DFT results

Compound & Space group & System & measured & Method & Remark & Result \\
\hline
ZnCd2C3N6 & C2/m & +2% biaxial strain in the (010) plane & - & PET-MAD-S 1.6 (machine-learned potential) & - & strain-induced change in total energy 6.276 meV/atom; avg. in-plane stress (+ = tension) 4.035 GPa \\
PuSrNa$_{2}$Br$_{8}$ & P2/m & - & - & r²SCAN+U & - & sodium electric field gradient (V$_{zz}$) 0.59 ×10²¹ V/m²; EFG asymmetry parameter η at the Na site 0.17; Na quadrupolar coupling constant C$_{Q}$ (absolute value) 1.49 MHz; highest-frequency Na NQR line 0.749 MHz; strontium electric field gradient (V$_{zz}$) -7.72 ×10²¹ V/m²; EFG asymmetry parameter η at the Sr site 0.58 \\
ikunolite (Bi$_{4}$S$_{3}$) & - & - & - & r²SCAN+rVV10 & without scattering by electrons; metallic, and in good metals electrons carry most of the heat; the lattice part leaves out scattering by electrons, so may be too high & phononic thermal conductivity κ$_{ph}$ parallel to the crystallographic a axis at room temperature from the BTE at the r2SCAN level 2.10 W m-1 K-1; lattice thermal cond. κ$_{latt}$ ∥ b (T = 300 K, r2SCAN, Boltzmann eq.) 2.10 W m-1 K-1; c-axis κ$_{lat}$ at room temperature from first-principles Boltzmann transport (r²SCAN) 0.53 W m-1 K-1; isotope-pure κ$_{ph}$ at room temperature, averaged over directions (BTE, r2SCAN) 1.58 W m-1 K-1; r2SCAN Boltzmann-transport lattice thermal conductivity κ$_{l}$ along the best-conducting direction at room temperature 2.10 W m-1 K-1 \\
RbDyO2 & R-3m & Cl on O's site & - & r²SCAN with HSE06 band edges & further charges may be stable; 4f levels left out & transition level ε(0/1+) measured from the VBM 5.04 eV; transition level ε(0/1+) measured down from the CBM 0.04 eV \\
WMo4Al & C2/m & - & - & r2SCAN & - & interband contribution to ε$_{2}$ at 3 eV 25; interband contribution to ε$_{2}$ at 5 eV 18 \\
Rh$_{7}$Y$_{2}$P$_{4}$ & Pmn2$_{1}$ & - & - & r2SCAN & - & average atomic basin volume of yttrium from Bader analysis 14.3 Å^3; average atomic basin volume of rhodium from Bader analysis 16.3 Å^3; average atomic basin volume of phosphorus from Bader analysis 14.3 Å^3 \\
SiO$_{2}$ & Cc & - & - & r2SCAN & - & d$_{NN}$(Si–O) 1.60 Å \\
CuNb$_{2}$ & P6$_{3}$/mmc & at 5 gigapascals & - & PBEsol & - & DOS near E$_{F}$ (about ±0.2 eV) 0.873 states/eV per atom \\
tungstenite (WS$_{2}$) & P6$_{3}$/mmc & complex formed by tungsten-site tantalum and sulfur-site oxygen & - & HSE06 & - & pair binding energy (positive if bound) for $\mathrm{O_{S}}^{0}$ + $\mathrm{Ta_{W}}^{1-}$ -> ($\mathrm{O_{S}}$-$\mathrm{Ta_{W}}$)$^{1-}$ 0.23 eV \\
Y$_{2}$CaTe$_{2}$Se$_{2}$ & P2/m & at a temperature of 300 K & - & r²SCAN+rVV10 & - & median free path ℓ of the phonons that carry heat 27 nm; median group velocity of heat-carrying phonons 1.8 km/s; thermal-conductivity-weighted median phonon lifetime 16 ps \\
GaSb$_{2}$Se & C2/m & initially P$\bar{1}$ & - & HSE06 & doubtful: it includes the strain energy of another functional's geometry & structural energy difference relative to the C2/m form 10.60 meV/atom \\
BeAc$_{2}$BaS$_{5}$ & I4/mcm & - & - & r2SCAN & - & basal-plane hole effective mass 0.83 m0; m$_{h}$* (∥ c) 0.98 m0 \\
ZrICl & C2/m & 2D slab, 1 ML & - & r²SCAN+D3(BJ) & - & formation energy per atom -1.6 eV per atom \\
Mg$_{3}$CaO$_{4}$ & Cmmm & - & - & r2SCAN & - & square root of the a-axis mean-square displacement of O at 298 K 0.069 Å; root-mean-square displacement of oxygen atoms along b at 298 K 0.070 Å; rms displacement of O along c at 298 K 0.069 Å \\
La$_{4}$N$_{2}$Te$_{2}$Se & C2/m & - & - & r²SCAN+rVV10 and r²SCAN & - & frequency ω of the strongest infrared-active mode 471 cm-1; intensity of the strongest infrared line 3402 km/mol; IR intensity summed over all modes 9205 km/mol; frequency of the highest polar LO mode 569 cm-1 \\
ZrSr$_{2}$O$_{4}$ & P4$_{2}$/ncm & - & - & r2SCAN & - & density 5.08 g/cm³; formation energy with respect to competing phases 14 meV/atom; cohesive energy per atom 6.35 eV per atom \\
RuNbTa$_{14}$ & Cmmm & - & - & r2SCAN & - & total DOS at the Fermi energy calculated with SOC 1.07 per eV per atom; atomization energy per atom with SOC 7.43 eV per atom \\
Sr2GaAsSe5 & Cmc21 & - & - & r²SCAN + SOC & - & VB spin splitting 32 meV; spin splitting of the conduction band 0.00 meV; SOC-induced spin-splitting parameter α (conduction band) 0.18 eV Å \\
alpha-GeSe & - & - & band gap 1.13 eV (single crystal, room-temperature absorption) & rVV10 & - & calculated band-gap energy 0.8 eV \\
PtScSi$_{2}$ & Pnma & - & - & r2SCAN & - & average volume per atom 17 Å³ per atom \\
Ta$_{2}$MgS$_{4}$ & Imm2 & - & - & HSE06 & - & calculated smallest direct band-gap energy E$_{g}$,dir 0.92 eV; calculated band-gap energy (incl. SOC) 0.48 eV; calculated lowest direct energy gap with spin–orbit effects 0.69 eV \\
(001) ZnAg$_{2}$Sc surface & Cmcm & film 6.9 angstroms in thickness & - & r2SCAN & - & specific surface energy 1.2 J m-2 \\
Ba$_{6}$Te$_{3}$SeS$_{2}$ & C2/m & tellurium-site fluorine, Wyckoff site 4g, x = 0, y = 0.34, z = 0 & - & r²SCAN+rVV10 with HSE06 band edges & - & transition level ε(0/1+) measured from the VBM 2.31 eV; transition level ε(0/1+) measured down from the CBM 0.04 eV \\
CrBF$_{5}$ & C2/c & - & - & HSE06 & - & clamped-ion dielectric permittivity ε(∞) 1.87; optical index n 1.37; Δn 0.044; sub-gap reflectivity R 0.024; α$_{el}$ 5.17 Å³ per formula unit \\
PON & I212121 & - & - & HSE06 & - & calculated band-gap energy 6.8 eV \\
orthorhombic U & - & - & - & r2SCAN & - & C$_{44}$ 159 GPa; C$_{55}$ 148 GPa; C$_{66}$ 113 GPa \\
Ga$_{2}$CaSrSi$_{2}$ & P6$_{3}$/mmc & - & - & r2SCAN & - & Ca quadrupolar coupling constant C$_{Q}$ (absolute value) 0.727 MHz; highest-frequency Ca NQR line 0.156 MHz; gallium electric field gradient (V$_{zz}$) 1.49 ×10²¹ V/m²; EFG asymmetry parameter η at the Ga site 0.00; Ga quadrupolar coupling constant C$_{Q}$ (absolute value) 6.16 MHz; highest-frequency Ga NQR line 3.08 MHz \\
Cd3SeS2 & Fdd2 & Se on Cd's site, site 16b at 0.01 0.08 0.5 & - & r²SCAN+rVV10 with HSE06 band edges & - & ZPL energy for electron capture by the +1 charge state 1.25 eV; relaxation energy for electron capture in charge state +1 0.57 eV; mean phonon energy E$_{ph}$ for capture of an electron by the +1 charge state 22 meV; lower limit of the Huang-Rhys parameter for electron capture at q = +1 25.9; classical barrier for nonradiative electron capture in the +1 charge state 0.21 eV; PL peak position for radiative electron capture by the +1 charge state 0.69 eV \\
HgBaSe$_{2}$ & Pmc2$_{1}$ & - & band gap 1.56 eV (optical diffuse reflectance spectroscopy) & LAK & - & calculated smallest direct band-gap energy E$_{g}$,dir 1.42 eV \\
C$_{8}$H$_{14}$O$_{12}$Sr$_{2}$ & P2$_{1}$/c & - & - & r²SCAN+rVV10 & - & Sr root mean square displacement (1D RMSD) at 0 K 0.043 Å; H root mean square displacement (1D RMSD) at 0 K 0.139 Å; C root mean square displacement (1D RMSD) at 0 K 0.057 Å; O root mean square displacement (1D RMSD) at 0 K 0.072 Å \\
(101) BiLiF$_{4}$ surface & I4$_{1}$/a & film 14.3 angstroms in thickness & - & LDA & doubtful: it includes the strain energy of another functional's geometry & specific surface energy 1.0 J m-2 \\
Nb5SiSb2 & Cmcm & (100) surface & - & r²SCAN+rVV10 & - & specific surface energy 1.1 J m-2 \\